Calculated properties

Compound; Space group; Case; Theory; Result; experimental value
CNNbTi; P3m1, #156; -; r2SCAN meta-GGA; "bulk resistivity × MFP, directional mean 12.99 10⁻¹⁶ Ω m²; ab-plane ρ × λ 13.95 10⁻¹⁶ Ω m²; out-of-plane (c-axis) ρλ product 11.42 10⁻¹⁶ Ω m²; ν_VRH 0.252; longitudinal sound speed in the polycrystalline material 8.784 km/s; polycrystalline transverse sound velocity 5.059 km/s"; CNNbTi (alloy, Fm-3m): Poisson's ratio 0.22 (sound velocity)
AlMo2O8Rb; P-3m1, #164; -; the Bethe-Salpeter equation (on r2SCAN's bands); "total oscillator strength f_tot of the first bright exciton 0.32 per nm³; singlet–triplet energy gap ΔE_ST 457.3 meV; f_osc (first bright exciton, optimal polarization) 0.5 per nm³; E_b^BSE (lowest singlet exciton) 2.422 eV; E(first bright exciton) − E(S_1) 452 meV; offset above S_1 of the lowest singlet exciton that is not optically dark 155 meV"; -
BaO7V2Zn; P2_1/c, #14; -; r2SCAN+rVV10; "highest value of the Brillouin figure n⁷p²/(ρv) 347.8 10⁻⁹ m² s/kg; pressure dependence of the mean index of refraction d⟨n⟩/dP 12.93 10⁻³ per GPa; maximum stress-optic constant C 7.9 per TPa; maximum M_2 (longitudinal acoustic mode) 11.12 10⁻¹⁵ s³/kg"; -
TlSnI3; Imma; -; HSE06 hybrid DFT; calculated band gap 1.20 eV; -
CuKTe2; P4/nmm, #129; -; DFT-LDA; magnetic moment per atom 0.00 μB/atom; -
Co3Si; Fm-3m, #225; -; r2SCAN meta-GGA; "largest atom-resolved magnetic moment 1.81 μB; saturation magnetic polarisation J_s 1.18 T; abs((N_↑ − N_↓)/(N_↑ + N_↓)) at E_F 53 %; ferromagnetic stabilization energy relative to the lowest competing magnetic order 133 meV per magnetic atom"; -
BaMoOsP2; I-4m2, #119; -; r2SCAN meta-GGA; magnetic moment per atom 0.00 μB/atom; -
Li5ClBr4; I4/mmm; -; GGA-PBE; electron effective mass 0.37 m_e; -
Ti2PbBiO6; R3; sheet, 1 layer; rVV10; cleaving energy 0.64 J/m^2; -
Ca2FeO4; Cmce, #64; -; r2SCAN meta-GGA; "density ρ 4.04 g/cc; energy relative to competing phases -6 meV atom⁻¹; atomisation energy per atom 5.44 eV/atom; total DOS at the Fermi energy 0.12 per eV per atom"; -
Bi2O6Sr; P-31m, #162; -; GGA-PBEsol; "density ρ 6.929 g/cc; mean distance to the closest neighbouring atom 2.170 Å; unit-cell parameter a 5.581 Å; c 5.345 Å; mean bond length between the Bi site and its 6 nearest neighbours 2.123 Å"; a = 5.541, c = 5.34 Å (diffraction)
SrAu2; P6/mmm; -; r2SCAN+rVV10; magnetic moment per atom 0.00 μB/atom; -
CdS2SeZn2; I-4m2, #119; -; GGA-PBEsol; "lowest zone-centre optic mode frequency (negative when imaginary) 57.61 cm-1; average lattice thermal conductivity at 300 K 12.28 W/(m·K); lattice contribution to the thermal conductivity normal to the c axis at 300 K 13.31 W/(m·K); Tr(κ_L)/3 at 300 K with zero isotopic mass variance 12.81 W/(m·K)"; -
B2Fe; Pmmn, #59; -; r2SCAN meta-GGA; magnetic moment per atom 0.00 μB/atom; -
InN; -; uniaxial strain ε = +1% along [0001]; PET-OMat-S (machine-learned potential); cell volume per atom 16.2 Å^3/atom; unstrained InN (P63mc): volume 15.39 Å³/atom (diffraction)
TiInN2; P4/mmm; 1 + 1 superlattice; PBEsol+SOC; electronic density of states near the Fermi level (within about 0.4 eV) 0.432 states/eV per atom; -